Computed values

KP (P212121) by r2SCAN meta-GGA => atomic volume 27.9 Å3/atom; vs measured: volume = 27.59 Å³/atom (diffraction)
DyInPt2 (P63/mmc) by r2SCAN meta-GGA => atomic volume 20.1 Å3/atom
B4DyRh4 (P42/nmc) by r2SCAN meta-GGA => atomic volume 11.6 Å3/atom
Al2As3Ga2Sb (Cmm2), under uniaxial strain of +1% in the [010] direction by MACE-MPA-0 (machine-learned potential) => atomic volume 25.1 Å3/atom
C4HfMoSi2 (P3m1) by r2SCAN-L => atomic volume 12.3 Å3/atom
ScPtCu2 (Pmmn) by r2SCAN meta-GGA => atomic volume 14.6 Å3/atom
KSbF6 (R-3) by BLYP+U => atomic volume 17.3 Å3/atom
Y0.233Ba0.767Si (Cmcm), configurationally random alloy by r2SCAN meta-GGA => atomic volume 29.0 Å3/atom
BNiTa (Cmcm) by DFT (PBEsol) => atomic volume 10.9 Å3/atom
CoRh4Ru (Pmmm) by r2SCAN meta-GGA => atomic volume 13.3 Å3/atom
EuGeSbO6 (P312) by r2SCAN meta-GGA => atomic volume 12.6 Å3/atom
Sc3Cu8 (C2/m) by r2SCAN meta-GGA => atomic volume 14.1 Å3/atom
rhombohedral KNbO3 (R3m) by r2SCAN meta-GGA => atomic volume 13.0 Å3/atom; vs measured: KNbO3 (P4mm): volume = 12.98 Å³/atom (diffraction)
LaMn2Si2 (I4/mmm) by r2SCAN meta-GGA => atomic volume 18.5 Å3/atom; vs measured: volume = 17.96 Å³/atom (diffraction)
HoRh2 (Fd-3m) by PBE+D3 => atomic volume 17.2 Å3/atom; vs measured: volume = 17.06 Å³/atom (diffraction)
MgCuGa (I4mm) by MACE-MPA-0 (machine-learned potential) (remark: doubtful: it relaxed to a cell whose proportions differ from the given one's by over 8%) => atomic volume 16.1 Å3/atom